Computed values

We ran DFT (PBEsol) on AlCu2Pt (I-4m2) (remark: without LO-TO splitting) and found that its highest phonon wavenumber at q = 0 (without LO–TO splitting) is 290 cm⁻¹.
Experiment gives unstrained CaF2 (fluorite, Fm-3m) a highest zone-centre phonon of 320 cm⁻¹ (Raman spectroscopy). When alpha-calcium difluoride (biaxially strained by -3% in the (001) plane) is calculated with DFT (PBEsol) (remark: without LO-TO splitting), the highest phonon wavenumber at q = 0 (without LO–TO splitting) is 356 cm⁻¹.
When NbTaW2 (P4/mmm) is calculated with PET-OMAD-S (machine-learned potential) (remark: without LO-TO splitting), the highest phonon wavenumber at q = 0 (without LO–TO splitting) is 239 cm⁻¹.
When YScGaN3 (P3m1) is calculated with DFT (PBEsol) (remark: without LO-TO splitting), the highest phonon wavenumber at q = 0 (without LO–TO splitting) is 612 cm⁻¹.
In experiments on KZnF3 (Pm-3m), the highest zone-centre phonon is 408.1 cm⁻¹ (single crystal, infrared reflectivity at room temperature). We ran PET-OMAD-S (machine-learned potential) on perovskite potassium zinc trifluoride (Pm-3m) (remark: without LO-TO splitting) and found that its highest phonon wavenumber at q = 0 (without LO–TO splitting) is 415 cm⁻¹.
When MgCNi3 (Pm-3m) is calculated with DFT (PBEsol) (remark: without LO-TO splitting), the highest phonon wavenumber at q = 0 (without LO–TO splitting) is 607 cm⁻¹.
When C4NbSi3 (P3m1) is calculated with PET-MAD-S 1.6 (machine-learned potential) (remark: without LO-TO splitting), the highest phonon wavenumber at q = 0 (without LO–TO splitting) is 849 cm⁻¹.
We ran r²SCAN+D3(BJ)-ATM on AsCa2H3O6 (P-62m) (remark: without LO-TO splitting) and found that its highest phonon wavenumber at q = 0 (without LO–TO splitting) is 3870 cm⁻¹.
When scandium sesquitelluride (Sc2Te3) (Immm) is calculated with r²SCAN+rVV10 (remark: without LO-TO splitting), the highest phonon wavenumber at q = 0 (without LO–TO splitting) is 243 cm⁻¹.
We ran r2SCAN meta-GGA on ZrNbSi2 (R-3m) (remark: without LO-TO splitting) and found that its highest phonon wavenumber at q = 0 (without LO–TO splitting) is 373 cm⁻¹.
We ran DFT (PBEsol) on LaIn3 (Pm-3m) (remark: without LO-TO splitting) and found that its highest phonon wavenumber at q = 0 (without LO–TO splitting) is 145 cm⁻¹.
When NaGaGeO4 (I-4) is calculated with r2SCAN meta-GGA (remark: without LO-TO splitting), the highest phonon wavenumber at q = 0 (without LO–TO splitting) is 846 cm⁻¹.
We ran DFT-LDA on vacancy-ordered double perovskite cesium hexaiodotellurate(IV) (at 1 GPa) (remark: without LO-TO splitting) and found that its highest phonon wavenumber at q = 0 (without LO–TO splitting) is 176 cm⁻¹.
Experiment gives ZnSe (zincblende, F-43m) at ambient pressure a highest zone-centre phonon of 207 cm⁻¹ (Raman scattering). When zinc monoselenide (ZnSe) (at 0.5 GPa) is calculated with DFT (PBEsol) (remark: without LO-TO splitting), the highest phonon wavenumber at q = 0 (without LO–TO splitting) is 214 cm⁻¹.
We ran PET-OMAD-S (machine-learned potential) on Nowotny–Juza lithium zinc arsenide (remark: without LO-TO splitting) and found that its highest phonon wavenumber at q = 0 (without LO–TO splitting) is 328 cm⁻¹.
We ran DFT (PBEsol) on Al2PSb (P-4m2) (at 4 GPa) (remark: without LO-TO splitting) and found that its highest phonon wavenumber at q = 0 (without LO–TO splitting) is 418 cm⁻¹.